- GdRh3C (cubic perovskite, Pm-3m, 5 atoms per cell, 13 K, powder XRD): unit-cell volume (measured) 71 Å³
- GaSbCl6 (P21/c, Z = 4, diffraction): unit-cell volume (measured) 943 Å³
- C10H8MnN6Se2 (C2/m, 54 atoms per cell, 293 K, diffraction): unit-cell volume (measured) 708 Å³
- K2TeCl6 (Fm-3m, 36 atoms per cell, diffraction): unit-cell volume (measured) 1040 Å³
- ZrCo6Ge6 (P6/mmm, 13 atoms per cell, diffraction): unit-cell volume (measured) 173 Å³
- NaNb3Te4O16 (P21/m, Z = 2, diffraction): unit-cell volume (measured) 676 Å³
- ZrIr3 (Pm-3m, Z = 1, diffraction): unit-cell volume (measured) 61 Å³
- KC2O2N5 (P-1, 40 atoms per cell, 100 K, diffraction): unit-cell volume (measured) 509 Å³
- TiPd (Pm-3m, Z = 1, diffraction): unit-cell volume (measured) 32 Å³
- EuScCuTe3 (orthorhombic KZrCuS3 type, Cmcm, Z = 4, single crystal, 293 K, Cmcm setting, single-crystal XRD): unit-cell volume (measured) 652 Å³
- Sr3NaIrO6 (K4CdCl6 type, R-3c, hexagonal axes, 66 atoms per cell): unit-cell volume (measured) 932 Å³
- BaMn(CO3)2 (R-3m, hexagonal axes, Z = 3, X-ray diffraction): unit-cell volume (measured) 389 Å³
- PrP3O9(H2O)3 (P-6, Z = 1): unit-cell volume (measured) 238 Å³
- LiBeH3 (Pnma, 20 atoms per cell, diffraction): unit-cell volume (measured) 126 Å³
- Al3V (I4/mmm, Z = 2, powder X-ray diffraction): unit-cell volume (measured) 119 Å³
- NdNiSn (Pnma, 12 atoms per cell, diffraction): unit-cell volume (measured) 256 Å³